First-principles data

Al2O3-HfO2-SiO2 glass (19.4 mol% HfO2 and 19.4 mol% SiO2, balance Al2O3)
functional: r²SCAN+rVV10
remark: a learned potential made the glass
mass density: 4.07 g/cm³

monoclinic TiRhSn (Cm)
functional: r2SCAN
remark: signs depend on the cell's orientation
Pockels tensor component r33: 2.36 pm/V
Pockels tensor component r23: 1.60 pm/V
Pockels tensor component r51: 1.14 pm/V
Pockels tensor component r42: 1.11 pm/V
Pockels tensor component r31: -1.09 pm/V
Pockels tensor component r21: 1.04 pm/V

La4Bi2S9 (Pnma), S on Bi's site, site 4c at 0.06 0.25 0.57, in the growth that favours it most
functional: r²SCAN+rVV10 with HSE06 band edges
charge-state +1 formation energy (E_F at the VB maximum): 1.71 eV
charge-state 0 formation energy (E_F at the VB maximum): 2.53 eV
charge-state -1 formation energy (E_F at the VB maximum): 3.10 eV

orthorhombic NiSi2P3 (Imm2)
functional: r2SCAN
enthalpy of formation: -0.32 eV atom⁻¹

1T-vanadium(IV) sulfide (P-3m1)
functional: r2SCAN
density of states N(E) averaged over approximately E_F ± 0.4 eV: 0.549 states/eV per atom
spin polarisation near the Fermi level: 67.78 %
maximum spin magnetic moment on a single atom: 1.084 μ_B

4H-carborundum, pair made of a Be atom occupying a Si lattice site and an O atom occupying a C lattice site (Be(Si)–O(C))
functional: HSE06
E_bind (positive = bound) for E_F at the VBM: 2.03 eV
E_bind (positive = bound) for E_F at midgap: 3.51 eV
E_bind (positive = bound) for E_F at the CBM: 1.68 eV
E_bind (positive = bound) for neutral pair from neutral constituents: 6.48 eV

4H-strontium manganese trioxide
functional: HSE06
electronic contribution to the dielectric constant: 5.29
refractive index: 2.30
optical anisotropy Δn: 0.296
R (below E_g): 0.155
optical polarizability: 8.19 Å³ per formula unit
expt.: SrMnO3 (cubic perovskite, Pm-3m): electronic permittivity 7.6 (ceramic, 300 K, infrared reflectivity above the phonon frequencies)

ε-cobalt metal (P4_132), (001)-plane biaxial strain: -2.4%
functional: EAM (force field)
mean atomic volume: 11.3 Å³ per atom
expt.: unstrained Co (Fm-3m): volume 11.13 Å³/atom (291 K, diffraction)

rhombohedral Cs4PbCl6 (R-3c)
functional: r²SCAN+rVV10
formation energy relative to the convex hull: 0.0 meV atom⁻¹
cohesion energy: 3.39 eV atom⁻¹
ρ: 3.89 g/cm³
SOC-corrected formation energy: -2.086 eV atom⁻¹

monoclinic Ca3Au8Sn3 (C2/m)
functional: r2SCAN
plasma frequency ω_p: 4.13 eV
rms band velocity at the Fermi level: 6.05 ×10⁵ m/s
product of resistivity and mean free path: 18.7 ×10⁻¹⁶ Ω m²
lowest Drude plasma frequency: 3.37 eV
largest principal plasma frequency: 4.84 eV
resistivity–mean free path product along the best axis: 14.0 ×10⁻¹⁶ Ω m²

tetragonal Sr2Sc2Bi2As (I4/mmm)
functional: r²SCAN+rVV10
interband imaginary permittivity ε″ at 3 eV: 13
interband imaginary permittivity ε″ at 5 eV: 5.6

monoclinic MnSnF4 (C2/c)
functional: HSE06
computed min. direct gap: 4.05 eV
computed band gap including spin-orbit coupling: 4.02 eV

K2Cu4O3 (I4/mmm)
functional: r²SCAN+U
total magnetic moment per atom: 0.00 Bohr magnetons per atom

orthorhombic WSb2O6 (Aea2)
functional: r2SCAN
hole effective mass along the c axis: 0.90 mₑ
hole effective mass along [100]: 3.0 mₑ
hole effective mass along [010]: 6.8 mₑ

rhombohedral Bi3ScO6(11-20) surface (R-3), terminated by Bi over O, from the bulk band edges
functional: HSE06
E_vac − E_VBM: 5.28 eV

monoclinic Hg2SnGeAs2P2 (C2), 1:1 superlattice
functional: SG4
enthalpy of formation: 0.05 eV atom⁻¹